First-principles data

| Formula | Symmetry | System | Functional | Result | experiment |
|---|---|---|---|---|---|
| Tl₃LiNa₂I₆ | C2/m | - | r2SCAN+rVV10 | average Bader charge of Na 0.87 e; average Bader charge of Li 0.92 e; average Bader charge of Tl 0.59 e; average Bader charge of I -0.73 e | - |
| NaAlI4 | Pnna | - | r2SCAN | ΔEf -1.02 eV per atom | - |
| CuGeSiP₃ | Cm | 600 K | r2SCAN | phonon thermal conductivity 12 W m⁻¹ K⁻¹; lattice contribution to thermal conductivity in the isotopically pure limit 13 W m⁻¹ K⁻¹; lattice thermal conductivity κL for 100 nm grains 5.7 W m⁻¹ K⁻¹; lattice component of thermal diffusivity 5.8 mm²/s; volumetric heat capacity at constant volume 2.15 MJ/(m³ K); Cv-weighted anharmonic phonon linewidth as % of frequency 1.8 | - |
| monoclinic Ni₃Sn₄(001)/t-ZrO₂(100) stack | - | - | r2SCAN+rVV10 | smallest cross-interface atomic separation 1.92 Å; interfacial dipole 1.21 eV | - |
| Pu₂OBr₈ | Immm | - | r2SCAN+rVV10 | volume per atom 35.8 A^3/atom | - |
| Mg4RhPd2Au | R-3m | -1% uniaxial strain along [0001] | HSE06 | volume per atom 15.8 A^3/atom | - |
| α-Al₄SiC₄ | - | - | r2SCAN | volume per atom 11.2 A^3/atom | volume 11.20 Å³/atom (298 K, diffraction) |
| Mn₂Ba₂F₁₁ | P3₂ | - | r2SCAN+U | bulk elastic modulus 40 GPa | - |
| CeEuNi2Sn4 | Amm2 | - | r2SCAN | density of states at the Fermi level 0.60 per eV per atom | - |
| NpTl₃I₂Br₆ | C2/m | - | r2SCAN+U | total magnetic moment per atom 0.00 μ_B/atom | - |
| AuPd | I4₁/amd | - | r2SCAN | ρ 15.57 g cm⁻³; energy relative to the most stable decomposition products -11 meV atom⁻¹; cohesive energy 3.87 eV per atom; DOS(EF) 0.34 per eV per atom | - |
| PdNi₂Sc₂ | P4/mbm | - | r2SCAN | ΔEf -0.56 eV per atom | - |